Computed values

C1 Hf1 Se1 Ti1 in #187
functional: r²SCAN
compression modulus: 167 GPa

Se1 Te3 in #12
functional: r²SCAN+rVV10
compression modulus: 51 GPa

B6 Ba8 Ca1 N12 in #221
functional: r²SCAN
compression modulus: 69 GPa

Ba1 F6 Ge1 in #148
functional: r²SCAN
compression modulus: 45 GPa

RbAuC2 in P4/mmm
functional: r²SCAN
compression modulus: 36 GPa

cubic Y2O3
functional: r²SCAN+rVV10
compression modulus: 152 GPa
experiment: bulk modulus 148.9 GPa (polycrystal, 99.7% dense, ultrasonic)

Fe4 Pd1 W1 in #216
functional: r²SCAN
compression modulus: 186 GPa

Ir5 Pd1 in #123, on the lattice of Pt5Pd
functional: HSE
compression modulus: 237 GPa